We ran r2SCAN on Cs₃H₂I₃ [P-1] and found that its r2SCAN gap without the coupling is 4.49 eV.
We ran r2SCAN on In₃AlP₄ [P-43m] and found that its r2SCAN gap without the coupling is 1.69 eV. In the lab, In3AlP4 (alloy, P63mc) shows a band gap of 2.05 eV (nanostructure, 300 K, cathodoluminescence).
When SnGe2Se6 [C2/c] is calculated with r2SCAN, the r2SCAN gap without the coupling is 1.53 eV.
When YAg₂AsSe₄ [P2/m] is calculated with r2SCAN, the r2SCAN gap without the coupling is 0.07 eV.
When Ta₂OTe₄Br₁₀ [P-1] is calculated with r2SCAN, the r2SCAN gap without the coupling is 0.96 eV.
We ran r2SCAN on Ra₂ZnN₂ [I4/mmm] and found that its r2SCAN gap without the coupling is 0.64 eV.
When lead diiodate [Pbcn] is calculated with r2SCAN, the r2SCAN gap without the coupling is 3.01 eV.
When K₃BaCu₇S₆ [C2/m] is calculated with r2SCAN, the r2SCAN gap without the coupling is 0.35 eV.
When La₃NbO₇ [Cmcm] is calculated with r2SCAN, the r2SCAN gap without the coupling is 3.35 eV. When La3NbO7 (phase not stated) is measured, the band gap is 3.9 eV (powder).
When La₄N₂Se₃ [C2/c] is calculated with r2SCAN, the r2SCAN gap without the coupling is 1.92 eV.
When RbKTl₂Br₄ [P2/m] is calculated with r2SCAN, the r2SCAN gap without the coupling is 3.63 eV.
When BZT (barium zinc tantalum oxide) is calculated with r2SCAN, the r2SCAN gap without the coupling is 3.99 eV.